DFT results

formula  symmetry  case  theory  remark  result  observed
Ti6HfAl  P-6m2, hexagonal  -  DFT-PBEsol  -  cell volume per atom 17.2 A^3/atom  -
Sc2IrAl  P4/mmm, tetragonal  -  DFT-r2SCAN  -  resistivity × MFP, worst axis 20.1 ×10⁻¹⁶ Ω m²  -
a-Si0.7B0.3O0.41N0.96 on top of 4H-SiC  -  -  r²SCAN with hybrid band edges  a learned potential made the glass; this method failed a lab check: barrier for electrons  conduction-edge offset (barrier for electrons) 2.341 eV  -
Rb2CuF6  I4/mmm, tetragonal  -  DFT-r2SCAN  -  stiffness coefficient c11 34.8 GPa; stiffness coefficient c12 13.8 GPa; stiffness coefficient c13 15.8 GPa; stiffness coefficient c33 34.1 GPa; stiffness coefficient c44 10.4 GPa; stiffness coefficient c66 -10.3 GPa  -
CaF2-type platinum dialuminide  -  -  DFT-r2SCAN  -  elastic shear modulus 44.3 GPa; Young's modulus (Y) 121 GPa; Poisson coefficient 0.36; crystal density 8.04 g/cm^3; bulk modulus (K) 143 GPa; universal anisotropy index A^U 0.10  density = 7.963 g/cm³ (X-ray)
SnGeSi4  Imm2, orthorhombic  -  M05-2X  -  theoretical energy gap 2.64 eV  -
cubic ZrO2  Fm-3m  -  r²SCAN+D4  -  unit-cell parameter a 5.080 Å  a = 5.08 Å (fluorite)
I4/m Ga2Te5(101) on P63/mmc GaSe(0001)  -  -  r²SCAN+rVV10  -  work of separation per unit area 0.18 J m-2; closest atomic contact across the interface 3.50 Å; dipole-induced potential shift at the interface 0.08 eV  -
BaMoTeO5F2  P2_1/c, monoclinic  -  DFT-r2SCAN  -  elastic shear modulus 21 GPa; Young's modulus (Y) 54 GPa  -
Ba2PdThO6  Fm-3m, cubic  -  r²SCAN + SOC  -  SOC-induced valence-band spin splitting 0.00 meV; coefficient α of the SOC-induced valence-band spin splitting 0.00 eV Å; spin splitting of the conduction band 0.00 meV; conduction-band spin-splitting constant α 0.00 eV Å  -
monoclinic hafnia  P2_1/c, monoclinic  under uniaxial strain of -3.6% in the [100] direction, other dimensions fixed  DFT (LDA)  -  theoretical E_g (direct) 4.026 eV  unstrained HfO2 (monoclinic, P21/c): smallest direct gap = 5.61 eV (powder, 300 K, diffuse reflectance)
Ta5W2  R-3m, rhombohedral  -  DFT-r2SCAN  -  elastic shear modulus 79.5 GPa; Young's modulus (Y) 214 GPa; Poisson coefficient 0.34; crystal density 17.4 g/cm^3; bulk modulus (K) 229 GPa; universal anisotropy index A^U 0.08  -
PS2  P21  -  DFT-HSE06  -  theoretical energy gap 2.37 eV  -
Na2CeMnCl8  P2/m, monoclinic  -  r²SCAN+U+rVV10  -  net magnetic moment μ 0.42 μ_B/atom  -
KPo4Te3  Pm-3m  -  DFT-r2SCAN  -  minimum principal-axis plasma energy ħω_p,min 8.75 eV; middle principal plasma frequency normalised by the highest 1; planar-surface α_s 5 %; visible light transmittance of a film 10 nm thick 46 %; quasi-static Q_LSPR (−ε_1/ε_2) at 633 nm 7.93; R(633 nm) 95 %  -
Lu2CuB4O10  P2_1/c, monoclinic  -  DFT-r2SCAN  -  energy above the convex hull 0.0 meV/atom; cohesive energy 6.69 eV atom⁻¹; crystal density 6.82 g/cm^3  -
Th2Rh5Ge2  P4/mmm, tetragonal  -  DFT-r2SCAN  -  thorium 6d density of states at the Fermi energy per eV per thorium atom 0.22; thorium 5f density of states at the Fermi energy per eV per thorium atom 0.085; rhodium 4d density of states at the Fermi energy per eV per rhodium atom 0.28; germanium 4s density of states at the Fermi energy per eV per germanium atom 0.022; germanium 4p density of states at the Fermi energy per eV per germanium atom 0.16  -
K3Pt2O4  Cmcm, orthorhombic  -  DFT-r2SCAN  -  EFG tensor eigenvalue V_zz for O -7.44 ×10²¹ V/m²; quadrupole asymmetry parameter for oxygen 0.73; magnitude of C_Q(O) 4.61 MHz; highest O NQR frequency 1.27 MHz  -
C30H28N4  P-1, triclinic  -  r²SCAN+rVV10  -  energy above the convex hull 174 meV/atom; cohesive energy 5.10 eV atom⁻¹; crystal density 1.31 g/cm^3  -
Ca8Sb4H2O  I4/mmm, tetragonal  -  DFT-HSE06  -  theoretical energy gap 1.41 eV  -
Ta2V3Rh  P63/mmc  -  DFT-r2SCAN  -  DOS near E_F (about ±0.4 eV) 0.895 states/eV per atom  -
ScCo2B4  Immm  -  DFT-r2SCAN  -  450 nm reflectance 48 %; 550 nm reflectance 52 %; 633 nm reflectance 51 %; 650 nm reflectance 51 %  -
Y2WCo2  Immm, orthorhombic  -  PBEsol+DMFT  -  largest persistent d-electron local moment in the paramagnet 0.127 μ_B; largest instantaneous d-electron local moment 1.453 μ_B; quasiparticle mass enhancement 1.152  -
hexagonal tantalum disulfide (0001) on tetragonal Ta4N5(100)  -  -  r²SCAN+rVV10  -  work of separation per unit area 1.59 J m-2; closest atomic contact across the interface 2.44 Å; CPD 2.60 eV  -